DFT results

[r2SCAN] tetragonal BaGe₂Ir₂ (I4/mmm, No. 139), spin polarization neglected: formation energy = -0.70 eV/atom
[PBEsol] rhombohedral ordered Ta₀.₄Nb₀.₆ (R3̄m, No. 166), lattice parameters set to Ta₂Mo₃ values: density of states within about 0.2 eV of the Fermi level = 1.186 states/eV per atom, Drude plasma energy (mean over directions) = 8.098 eV, Drude plasma energy (in the basal plane) = 8.177 eV, Drude plasma energy (along c) = 7.940 eV, resistivity times mean free path, ρλ (mean over directions) = 4.944 10⁻¹⁶ Ω m², resistivity times mean free path, ρλ (in the basal plane) = 4.941 10⁻¹⁶ Ω m²
[r2SCAN] trigonal LiP₂Sn₂ (P3̄m1, No. 164): density = 4.49 g/cm³, energy above competing phases = 42 meV/atom, cohesive energy = 3.21 eV/atom, states at Fermi level = 0.23 per eV per atom
[r2SCAN+U] rhombohedral FeMn₂NbO₆ (R3, No. 146): calculated least direct gap = 1.87 eV
[LDA] tetragonal Al₂RhTa (P4/mmm, No. 123): volume = 14.7 Å³/atom
[SCAN] orthorhombic Ta₃W₅ (Pmmm, No. 47): density of states within about 0.4 eV of the Fermi level = 0.538 states/eV per atom
[phonons alone in PBEsol, at 300 K] orthorhombic Ba₂BiSb₂ (Immm, No. 71): mean free path of electrons at 300 K = 2.9 nm
[a Pourbaix diagram (r2SCAN, with tabulated energies of ions and oxides)] cubic cesium aluminate (Fd3̄m, No. 227), pH: 7: driving force to decompose in water at pH 7 and 1.23 V = 0.37 eV per atom, share of its atoms other than O and H that dissolve or leave as gas at pH 7 and 1.23 V = 50 %
[HSE06] K2PtCl6-type rubidium hexachlorotitanate: calculated band gap = 3.46 eV
[LDA] Ca2TeS (P4/mmm): hole mass (harmonic mean over directions) = 0.321 m_e
[HSE06] monoclinic I₅LiZn (C2, No. 5): calculated band gap = 1.91 eV
[r2SCAN] rhombohedral AcO₄Pa (R3̄m, No. 166): shear modulus = 70 GPa, Young's modulus = 186 GPa